Calculated properties

Ba3SrSi2 (Pmc2_1, #26) | DFT (r2SCAN) | maximum longitudinal piezoelectric modulus e 0.20 C/m² | highest longitudinal piezoelectric charge constant d 6.2 pC/N | largest shear component of the piezoelectric strain tensor 10.6 pC/N | hydrostatic d coefficient magnitude 2.0 pC/N | piezoelectric voltage constant g33 maximized over crystal orientation 25.2 mV m/N | highest thickness coupling coefficient k_t² 0.4 %
Li6Mn2O7 (P-1, #2) | r2SCAN+U | site magnetic moment (max.) 2.54 Bohr magnetons | magnetic polarization J 0.00 T | energetic preference for ferromagnetism over the lowest-lying alternative ordering -14 meV per magnetic atom
Ti2TaMo2 (I4/mmm) | DFT (r2SCAN) | theoretical density 9.40 g/cm³ | energy relative to competing phases 53 meV per atom | cohesive energy (E_coh) 5.78 eV per atom | N(EF) 1.01 per eV per atom
Ca2AgAu (Amm2) | DFT (r2SCAN) | V/N 25.9 Å3/atom
Mn3GaO6 (Ia-3, #206) | DFT (r2SCAN) | net magnetization 0.00 μB per atom
Cs2K2OsO4 (C2/m, #12), Sb substituting for Os (SbOs), 1 in 4 | PET-OMat-S (machine-learned potential) | substitution energy E_sub 0.10 eV
SnGeS2 (P2_1/m, #11) | r2SCAN+rVV10 | elastic stiffness C11 37.4 GPa | elastic stiffness C12 36.5 GPa | elastic stiffness C13 12.8 GPa | elastic stiffness C22 89.9 GPa | elastic stiffness C23 15.4 GPa | elastic stiffness C33 49.3 GPa
V12MoSn3 (Pmmm, #47) | DFT (r2SCAN) | total DOS at the Fermi energy calculated with SOC 1.04 per eV per atom
Na5USe5 (C2/m, #12) | r2SCAN+rVV10 | m*_DOS (electrons) 7.1 m0 | effective DOS Nc (T = 300 K) 4.8e+20 cm⁻³ | energy distance to the next-lowest conduction band with the same spin orientation 0.03 eV | hole effective mass mh* 8.0 m0 | effective hole mass for density of states calculations 11 m0 | effective valence band density of states (300 K) 8.6e+20 cm⁻³
C15 ZrFe2 | DFT (r2SCAN) | logarithmic volume derivative of the magnetic moment 1.14 | bulk modulus 134 GPa; vs observed: bulk modulus = 129 GPa (polycrystal, sound velocities)
RbLi6OsO6 (R-3m, #166) | DFT (r2SCAN) | formation energy -1.85 eV per atom
double perovskite Sr2ErRuO6 | DFT (r2SCAN) | mean Bader basin volume V_Bader of Sr 16.4 Å³ | mean Bader basin volume V_Bader of Er 12.1 Å³ | mean Bader basin volume V_Bader of Ru 9.7 Å³ | mean Bader basin volume V_Bader of O 13.4 Å³
Zn2TeS (Cm, #8), F substituting for Te (FTe), site 2a at 0.43 0 0.79 | DD-RSH-CAM | (−/+) charge transition level above the VBM 1.79 eV | (−/+) charge transition level below the CBM 0.74 eV
Eu2(CO3)3 (C2, #5) | DFT (r2SCAN) | m*_DOS (electrons) 13 m0 | effective DOS Nc (T = 300 K) 1.2e+21 cm⁻³ | energy distance to the next-lowest conduction band with the same spin orientation 0.00 eV | energy offset to the CBM of the other spin channel 4.00 eV | hole effective mass mh* 10 m0 | effective hole mass for density of states calculations 4.8 m0
CuCl(110)/rhombohedral LaAlO3(11-20) heterointerface | r2SCAN+rVV10 with HSE06 band edges | VBO (CuCl − LaAlO3) 2.13 eV | CBO (CuCl − LaAlO3) -0.751 eV
Ag2Au3Zn8 (C2/m, #12) | DFT (r2SCAN) | zz component of the Ag electric-field-gradient tensor in its principal axis system -2.09 ×10²¹ V/m²
Cu2CdSnSe3S (Cm) | r2SCAN + SOC (remark: The undoped crystal's own electrons and holes change the coefficient by 10 μV/K or more up to 10¹⁹ per cm³ at 300 K, up to 10²⁰ at 600 K and up to 10²⁰ at 900 K, and the second set's often at heavier doping and lower temperature too. Those values, of which some even have their sign reversed, hang on the gap, and on giving electrons and holes the same relaxation time. r2SCAN usually makes a gap too narrow. HSE06 gives these bands a gap of 0.71 eV) | intrinsic σ/τ at 300 K 0.32 ×10¹⁸ per Ω m s | intrinsic σ/τ at 600 K 1.3 ×10¹⁸ per Ω m s | intrinsic σ/τ at 900 K 2.7 ×10¹⁸ per Ω m s
C4H2N5O6Rb (Pc) | r2SCAN+rVV10 | elastic stiffness C46 1.4 GPa
beta-KBiSe2 | r2SCAN+rVV10 | lattice parameter along the a axis 4.256 angstrom | lattice parameter c 22.922 angstrom; vs observed: a = 4.264, c = 23.029 Å (298 K, synchrotron powder diffraction)
BaRuIrSi2 (I-4m2, #119) | DFT (r2SCAN) | V/N 20.4 Å3/atom
Al3BC3 (P6_3cm, #185) | DFT (r2SCAN) | calculated VBM–CBM gap 2.10 eV
Sr4MnPdO8 (Cmmm) | r2SCAN+U | V/N 13.3 Å3/atom
CsMgH3 (R-3m, #166) | DFT (r2SCAN) | electronic dielectric constant 3.37 | ε_ionic 4.51 | optical index n 1.84 | optical anisotropy Δn 0.002 | normal-incidence reflectance below the band gap 0.087 | electronic contribution to the polarizability 8.77 Å³ per formula unit
Hf(0001)/LaYO3(100) stack | r2SCAN+rVV10 (remark: this method failed a lab check: work of separation) | work of interfacial separation 2.11 J/m^2
Cr2IrB2 (Cmcm, #63) | DFT (r2SCAN) | theoretical density 10.6 g/cm³
K2PtH4 (P4_2/mnm, #136) | hybrid DFT (HSE06) | lattice parameter along the a axis 5.619 angstrom | lattice parameter c 8.210 angstrom | theoretical density 3.553 g/cm³ | average nearest-neighbor distance ⟨dNN⟩ 1.988 angstrom | minimum interatomic distance 1.648 angstrom; vs observed: a = 5.582, c = 8.085 Å (diffraction)
Cd2Sn2Sb3As (C2), electrons | r2SCAN + SOC (remark: The undoped crystal's own electrons and holes change the coefficient by 10 μV/K or more up to 10¹⁸ per cm³ at 300 K, up to 10¹⁸ at 600 K and up to 10¹⁹ at 900 K, and the second set's often at heavier doping and lower temperature too. Those values hang on the gap, and on giving electrons and holes the same relaxation time. r2SCAN usually makes a gap too narrow. HSE06 gives these bands a gap of 0.04 eV) | 600 K Seebeck coefficient when doped to 1e+18 carriers per cubic centimeter -91 uV/K | 600 K Seebeck coefficient when doped to 1e+19 carriers per cubic centimeter -137 uV/K | 600 K Seebeck coefficient when doped to 1e+20 carriers per cubic centimeter -111 uV/K
AgAl4Si (P4/mmm) | DFT-PBEsol | shear modulus (VRH average) 31.02 GPa | E_VRH 82.97 GPa | elastic stiffness constant C11 145.7 GPa | elastic stiffness constant C12 38.09 GPa | elastic stiffness constant C13 67.27 GPa | elastic stiffness constant C33 128.3 GPa
CuFe2InSe4 (I-42m, #121) | DFT (r2SCAN) (remark: may be too low, without LO-TO splitting) | phonon cutoff frequency 234 cm^-1
Mn2Co2Al7 (C2/m, #12) | DFT (r2SCAN) | G 83.9 GPa | E-modulus 205 GPa | Poisson's ratio 0.22 | theoretical density 4.61 g/cm³ | bulk modulus 121 GPa | universal anisotropic index 0.28
RbSmTe2 (R-3m, #166) | r2SCAN+rVV10 (remark: 4f levels left out) | pressure coefficient of the band gap dE_g/dP -81.4 meV/GPa | calculated band-gap deformation potential dE_g/d ln V 2.51 eV | calculated direct band gap deformation potential ∂Eg,dir/∂ln V 2.28 eV | bulk modulus 30.9 GPa
chalcopyrite cadmium silicon diphosphide | HSEsol | calculated smallest valence-to-conduction band separation at the same k-point 1.90 eV; vs observed: smallest direct gap = 2.71 eV (chalcopyrite, 90 K, thermoreflectance)